DFT results

| Compound | Space group | Case | Theory | Remark | Result | expt. |
|---|---|---|---|---|---|---|
| InAlO3 | Pnma | at 300 K | DFT (r2SCAN) | - | lattice thermal conductivity (a) 7.0 W/(m K); lattice thermal conductivity (b) 6.6 W/(m K); lattice thermal conductivity (c) 7.2 W/(m K) | - |
| OsCaLi₂O₆ | No. 14 | - | DFT (r2SCAN) | - | energy above hull 44 meV/atom; cohesive energy 4.88 eV/atom; density 5.12 g/cm³; formation energy with spin-orbit coupling -1.841 eV/atom | - |
| MoSi₂(101) [I4/mmm]/Bi₂O₂Te(101) [I4/mmm] | - | - | r2SCAN+rVV10 | this method failed a lab check: work of separation | work of separation 1.52 J/m² | - |
| C₃H₁₂GaP | No. 11 | - | r2SCAN+rVV10 | - | volume 9.8 Å³ per atom | volume 10.32 Å³/atom (150 K, diffraction) |